Simulation summary

According to DFT (r2SCAN), Rb$_{2}$Ge$_{2}$Se$_{5}$ (space group P2$_{1}$/c, No. 14) has a ΔH$_{f}$ of -0.8 eV/atom.
At the DFT (r2SCAN) level, EuScSi$_{2}$O$_{7}$ (space group C2, No. 5) shows a ΔH$_{f}$ of -3.3 eV/atom.
According to MS2, Ba(IO3)2·H2O (space group C2/c) has a ΔH$_{f}$ of -1.1 eV/atom. Experimentally, Ba(IO3)2·H2O (C2/c) has a formation enthalpy of -316 kcal/mol for Ba(IO3)2(H2O) (298 K).
According to DFT (r2SCAN), NiCrO$_{2}$ (space group C2/m, No. 12) has a ΔH$_{f}$ of -1.7 eV/atom.
According to SevenNet-0 (machine-learned potential), Mn$_{5}$Ir (space group Amm2, No. 38) (remark: doubtful: it relaxed to a cell whose proportions differ from the given one's by over 8%) has a ΔH$_{f}$ of -0.1 eV/atom.
At the DFT (r2SCAN) level, SrZnSn$_{3}$ (space group I4mm, No. 107) shows a ΔH$_{f}$ of -0.3 eV/atom.
At the hybrid DFT (HSE06) level, BeOsSn (space group I4mm, No. 107) shows a ΔH$_{f}$ of -0.1 eV/atom.
According to DFT (r2SCAN), BaCaGa (space group I4mm) has a ΔH$_{f}$ of -0.3 eV/atom.
At the DFT (r2SCAN) level, Sr4AgGa (space group P4/mmm) shows a ΔH$_{f}$ of -0.2 eV/atom.
At the rev-vdW-DF2 level, platinum ditelluride (PtTe$_{2}$) (space group P6$_{3}$/mmc, No. 194) shows a ΔH$_{f}$ of -0.1 eV/atom. In the lab, PtTe2 (P-3m1) shows a formation enthalpy of -81 kJ/mol (powder, 298.15 K, calorimetry).
According to RPA@r²SCAN, ScNi5 (space group F-43m) has a ΔH$_{f}$ of -0.3 eV/atom.
At the hybrid DFT (HSE06) level, Ti$_{2}$AgAl$_{8}$ (space group P4/mmm, No. 123) (remark: doubtful: it includes the strain energy of another functional's geometry) shows a ΔH$_{f}$ of -0.2 eV/atom.